{"formula": "Sr2Pt", "sg": "Pnma", "case": "no spin", "xc": "DFT-r2SCAN", "density [g/cc]": 5.79, "cohesive energy [eV per atom]": 3.79, "electronic density of states at the Fermi level N(EF) [per eV per atom]": 0.267}
{"formula": "Tl2ScInCl6", "sg": "Fm-3m", "xc": "DFT-r2SCAN", "magnetization M [μ_B/atom]": 0.0}
{"formula": "SrHgCl4", "sg": "I4_1/a", "xc": "r²SCAN+rVV10", "density [g/cc]": 4.39, "formation energy with respect to competing phases [meV per atom]": 18, "cohesive energy [eV per atom]": 3.19}
{"formula": "WGeSi", "sg": "I4mm", "case": "(110) slab, 4.6 Å film", "xc": "DFT-PBEsol", "density of states within about 0.2 eV of the Fermi energy [states/eV per atom]": 0.897}
{"formula": "Li5Al3V2O10", "sg": "C2/m", "xc": "r²SCAN+U", "max. atomic moment [μ_B]": 1.52, "FM stabilisation energy against the most favourable competing order [meV per magnetic atom]": -2}
{"formula": "AlF3", "sg": "Cmmm", "case": "compare: structure", "xc": "LDA against the same structure", "ΔE (LDA) relative to the lower-lying structure reported for this attempt [meV per atom]": 53}
{"formula": "BaYSc2O5", "sg": "P4/mmm", "xc": "DFT-PBE", "density [g/cc]": 5.12, "formation energy with respect to competing phases [meV per atom]": 75, "cohesive energy [eV per atom]": 6.51, "electronic density of states at the Fermi level N(EF) [per eV per atom]": 0.17}
{"formula": "NaYCdF6", "sg": "Imm2", "xc": "DFT-HSE06", "calculated VBM–CBM gap [eV]": 7.0}
{"formula": "Si", "sg": "Ia-3", "experiment": "volume = 18.26 Å³/atom (diffraction)", "xc": "DFT-r2SCAN", "cell volume per atom [Å³ per atom]": 18}
{"formula": "Li2PdAg2", "sg": "I4/mmm", "xc": "phonons alone in r²SCAN, at 300 K", "electron mean free path at 300 K [nm]": 22.4}
{"formula": "Ag3Cu3Sn2", "sg": "P-6m2", "xc": "MACE-MPA-0 (machine-learned potential)", "minimum optical phonon frequency ω_min at the Γ point (imaginary modes negative) [cm⁻¹]": 49.20}
{"formula": "hexagonal perovskite RbMgH3", "sg": "P6_3/mmc", "xc": "G0W0 with the Bethe-Salpeter equation (from r²SCAN)", "G0W0-BSE energy of the first direct exciton [eV]": 5.13, "calculated Eb of the optical-gap exciton [eV]": 0.52}